Computed values

C7H4BrNO (P21), at 2 GPa / HSE06+D3 / a-axis lattice constant 3.655 angstrom / b-axis lattice constant 9.272 angstrom / cell length c 8.749 angstrom / ρ_calc 2.236 g/cm^3 / mean nearest-neighbour (NN) spacing 1.229 angstrom / min. C–1NN distance 1.077 angstrom [expt.: C7H4BrNO (P21): a = 3.826, b = 9.615, c = 8.996 Å (single crystal, 100 K, single-crystal diffraction, on the paper's own axes)]